First-principles data

| Formula | Symmetry | observed | Method | Result |
|---|---|---|---|---|
| NpHf4C5 | I4/mmm | - | r²SCAN | formation enthalpy -0.9 eV/atom |
| hexagonal close-packed Mg | - | Poisson's ratio = 0.28 (hcp, 298 K), longitudinal speed of sound = 5823 m/s, or 5.823 km/s (293 K), transverse speed of sound = 3.05 km/s (polycrystal, 295 K), Debye temperature = 330 K (hexagonal) | GGA-PBEsol | basal-plane ρλ 9.753 10⁻¹⁶ Ω m²; c-axis resistivity–mean free path product 8.972 10⁻¹⁶ Ω m²; polycrystalline Poisson's ratio ν (Hill average) 0.273; longitudinal wave velocity of the polycrystalline aggregate 5.985 km/s; polycrystalline transverse sound velocity 3.346 km/s; Debye temperature derived from elastic moduli 392.6 K |
| LaPSeS3 | P21/c | - | r²SCAN | r2SCAN electronic dielectric constant 5.59 |
| HfNiBeB3 | Amm2 | - | r²SCAN | modulus of rigidity 147 GPa; elastic modulus (E) 360 GPa |
| B2 AgZn | - | - | WC | DOS near EF (about ±0.2 eV) 0.244 states/eV per atom; average vF 14.60 10⁵ m/s |
| ScMo2B6 | C2/m | - | GGA-PBEsol | magnetic moment 0.0 Bohr magnetons per atom |
| LaNi2Si2 | I4/mmm | - | PET-OMAD-S (machine-learned potential) | bulk modulus 118 GPa |
| LiCdInSe3 | Cm | - | r²SCAN+rVV10 | Brillouin figure (n⁷p²/ρv)_max 219 10⁻⁹ m² s/kg; pressure coefficient of the mean refractive index 6.54 10⁻³ per GPa; maximum stress-optic constant C 27.97 per TPa; maximum acousto-optic figure of merit M2 for longitudinal waves 7.83 10⁻¹⁵ s³/kg |